Calculations on a neutral F-site vacancy (V_F) in CdPtF₆ (R3̄) (periodic cell with 32 atoms) with DFT-LDA yield a calculated largest energy gap near the Fermi level of 0.707 eV and a calculated HOMO-LUMO energy gap ΔEHL of 0.707 eV. With HSE06@PBE, we obtain for K4ZnAs2 (R-3m) a calculated largest energy gap near the Fermi level of 1.300 eV and a calculated HOMO-LUMO energy gap ΔEHL of 1.300 eV. Calculations on Pb incorporated on the In sublattice (Pb_In) (site 1 of 2) in InGa₂N₃ (Cm) (substituted fraction x = 1/4) with DFT (PBEsol) yield a calculated largest energy gap near the Fermi level of 0.209 eV and a calculated HOMO-LUMO energy gap ΔEHL of 0.000 eV. With HSEsol, we obtain for HfSiC₂ (R3m) (biaxially strained by +2.25% in the ordered crystal's own (0001) plane) a calculated largest energy gap near the Fermi level of 2.057 eV and a calculated HOMO-LUMO energy gap ΔEHL of 2.057 eV. Calculations on a neutral Si antisite on the Sn site (Si_Sn) in ordered Sn₀.₁₂₅Si₀.₃₇₅Ge₀.₅ (Pmm2) (periodic cell with 32 atoms) with HSE06@PBE yield a calculated largest energy gap near the Fermi level of 0.919 eV and a calculated HOMO-LUMO energy gap ΔEHL of 0.919 eV. Calculations on ordered Mg₀.₅Zn₀.₅F₂ (Cmmm) with HSE06 hybrid DFT yield a calculated largest energy gap near the Fermi level of 7.256 eV and a calculated HOMO-LUMO energy gap ΔEHL of 7.256 eV. With HSE06@PBE, we obtain for N incorporated on the O sublattice (N_O) in CsO (Immm) (substituted fraction x = 1/16) a calculated largest energy gap near the Fermi level of 2.008 eV, a calculated HOMO-LUMO energy gap ΔEHL of 2.008 eV, a net spin magnetization integrated over the cell of 1 Bohr magnetons and a maximum spin magnetic moment on a single atom of 0.238 Bohr magnetons. With PBE+rVV10L, we obtain for S incorporated on the N sublattice (S_N) (site 1 of 4) in Sc₅InN₆ (P2/m) (substituted fraction x = 1/12) a calculated largest energy gap near the Fermi level of 0.564 eV and a calculated HOMO-LUMO energy gap ΔEHL of 0.000 eV. With DFT-LDA, we obtain for BN (P6̄m2) a calculated largest energy gap near the Fermi level of 4.160 eV and a calculated HOMO-LUMO energy gap ΔEHL of 4.160 eV. In the lab, it shows an optical gap of 6.04 eV (deep-UV cryogenic micro-photoluminescence of the exciton). Calculations on a neutral Ti-site vacancy (V_Ti) in ordered Hf₀.₅Ti₀.₅O₂ (P2₁/m) (periodic cell with 24 atoms) with DFT (PBEsol) yield a calculated largest energy gap near the Fermi level of 2.983 eV and a calculated HOMO-LUMO energy gap ΔEHL of 0.000 eV. Measurements on Hf0.5Ti0.5O2 (orthorhombic, Pbcn) find an optical gap of 3.42 eV (film, as deposited, indirect allowed transition, XPS Hf:Ti 0.48:0.52, optical absorption). Calculations on a neutral F interstitial in In2AlP3 (P3m1) (24-atom cell) with DFT (PBEsol) yield a calculated largest energy gap near the Fermi level of 1.286 eV and a calculated HOMO-LUMO energy gap ΔEHL of 0.000 eV. With DFT-LDA, we obtain for the neutral Cu interstitial (Cuᵢ) in Zr₃Si₃N₈ (R3) (periodic cell with 28 atoms) a calculated largest energy gap near the Fermi level of 2.215 eV and a calculated HOMO-LUMO energy gap ΔEHL of 0.000 eV. With DFT (PBEsol), we obtain for P incorporated on the O sublattice (P_O) (next to 1 Fe and 3 La) in La₃FeO₆ (R3) (substituted fraction x = 1/18) a calculated largest energy gap near the Fermi level of 0.507 eV and a calculated HOMO-LUMO energy gap ΔEHL of 0.507 eV. With HSE06@PBE, we obtain for SnGe2Si3N8 (Pm) a calculated largest energy gap near the Fermi level of 3.894 eV and a calculated HOMO-LUMO energy gap ΔEHL of 3.894 eV. Calculations on ordered Al₀.₂₅Ga₀.₇₅N (P3m1) with PBE+D3(BJ) yield a calculated largest energy gap near the Fermi level of 2.466 eV and a calculated HOMO-LUMO energy gap ΔEHL of 2.466 eV. As measured, Al0.25Ga0.75N (alloy) has an optical gap of 4.2 eV (film, nanostructure, 10 K, approximate absorption edge, waveguide layer in GaN quantum dot heterostructure, photoluminescence excitation). Calculations on N incorporated on the O sublattice (N_O) (next to 1 Hf and 2 Zr) in HfZr₂TiO₈ (C222) (12.5% N-doped) with r2SCAN meta-GGA yield a calculated largest energy gap near the Fermi level of 1.309 eV and a calculated HOMO-LUMO energy gap ΔEHL of 1.004 eV. With HSE06@PBE, we obtain for a neutral Hg antisite on the Pd site (Hg_Pd) in Cs₂PdHgI₆ (I4/mmm) (periodic cell with 40 atoms) a calculated largest energy gap near the Fermi level of 1.028 eV and a calculated HOMO-LUMO energy gap ΔEHL of 1.028 eV. With PBE+D3(BJ), we obtain for a neutral Se-site vacancy (V_Se) (site 2 of 7) in ordered MoS₀.₂₅Se₁.₇₅ (Pm) (periodic cell with 24 atoms) a calculated largest energy gap near the Fermi level of 0.278 eV and a calculated HOMO-LUMO energy gap ΔEHL of 0.278 eV. With DFT (PBE), we obtain for a neutral O-site vacancy (V_O) (site 3 of 3) in Ruddlesden–Popper Sr₃Ti₂O₇ (I4/mmm) (periodic cell with 24 atoms) a calculated largest energy gap near the Fermi level of 2.058 eV and a calculated HOMO-LUMO energy gap ΔEHL of 0.000 eV. As measured, undoped Sr3Ti2O7 (I4/mmm) has a band gap of 3.22 eV (powder, photoelectrochemical photocurrent spectrum). With PBE0, we obtain for a neutral Si antisite on the C site (Si_C) (site 1 of 3) in 6H-SiC (P6₃mc) (periodic cell with 48 atoms) a calculated largest energy gap near the Fermi level of 1.962 eV and a calculated HOMO-LUMO energy gap ΔEHL of 1.962 eV. As measured, undoped SiC (6H, P63mc) has a band gap of 3.02 eV (indirect). With HSE06 hybrid DFT, we obtain for N incorporated on the O sublattice (N_O) in ThHf₂O₆ (P3̄1m) (2.78% N-doped) (remark: doubtful) a calculated largest energy gap near the Fermi level of 2.850 eV. With BLYP, we obtain for a neutral O-site vacancy (V_O) (site 5 of 10) in Lu₄AlNbO₁₀ (Cc) (periodic cell with 32 atoms) a calculated largest energy gap near the Fermi level of 2.079 eV and a calculated HOMO-LUMO energy gap ΔEHL of 1.246 eV. With revPBE, we obtain for a neutral Ca self-interstitial (Caᵢ) in rock-salt CaTe (Fm3̄m) (periodic cell with 32 atoms) a calculated largest energy gap near the Fermi level of 1.720 eV and a calculated HOMO-LUMO energy gap ΔEHL of 0.000 eV. As measured, undoped CaTe (Fm-3m) has an optical gap of 4.1 eV. Calculations on a neutral C-site vacancy (V_C) in CaCN₂ (R3̄m) (periodic cell with 52 atoms) with PBE0 (remark: doubtful) yield a calculated largest energy gap near the Fermi level of 3.549 eV. With PBEsol0, we obtain for a neutral Te vacancy (site 1 of 4) in MoWTe4 (P-1) (24-atom cell) a calculated largest energy gap near the Fermi level of 1.479 eV and a calculated HOMO-LUMO energy gap ΔEHL of 1.479 eV. With GLLB-SC, we obtain for Ga₈Te₃Se₃S₂ (P3m1) a calculated largest energy gap near the Fermi level of 0.497 eV and a calculated HOMO-LUMO energy gap ΔEHL of 0.497 eV. Calculations on Ge₆Si (C2/m) with rSCAN yield a calculated largest energy gap near the Fermi level of 0.442 eV and a calculated HOMO-LUMO energy gap ΔEHL of 0.442 eV. Calculations on Lu incorporated on the Ba sublattice (Lu_Ba) in CaC2-type BaO₂ (substituted fraction x = 1/8) with vdW-DF2 yield a calculated largest energy gap near the Fermi level of 1.912 eV and a calculated HOMO-LUMO energy gap ΔEHL of 1.144 eV. With DFT (PBEsol), we obtain for a neutral Al-site vacancy (V_Al) in AlSb (I4̄m2) ((001)-oriented, in-plane biaxial strain of +1.6%, supercell size 54 atoms) (remark: doubtful: the moment doesn't fit the electron count, so bands are partly filled on this k-mesh) a calculated largest energy gap near the Fermi level of 0.757 eV and a calculated HOMO-LUMO energy gap ΔEHL of 0.000 eV. When undoped AlSb (cubic, F-43m) is measured, the band gap is 1.62 eV (298 K). With DFT-LDA, we obtain for a neutral Ge antisite on the Zn site (Ge_Zn) (site 1 of 2) in Zn₂SnGeO₆ (R3) (periodic cell with 40 atoms) a calculated largest energy gap near the Fermi level of 0.545 eV and a calculated HOMO-LUMO energy gap ΔEHL of 0.472 eV. With vdW-DF-cx, we obtain for Bi incorporated on the Zr sublattice (Bi_Zr) in cubic BaZrO₃ (Pm3̄m) (substituted fraction x = 1/8) a calculated largest energy gap near the Fermi level of 1.250 eV and a calculated HOMO-LUMO energy gap ΔEHL of 0.000 eV. In the lab, undoped BaZrO3 (cubic perovskite, Pm-3m) shows a band gap of 5.3 eV. Calculations on LiMg₆GaO₈ (P4/mmm) with HSE06@PBE yield a calculated largest energy gap near the Fermi level of 4.098 eV and a calculated HOMO-LUMO energy gap ΔEHL of 4.098 eV.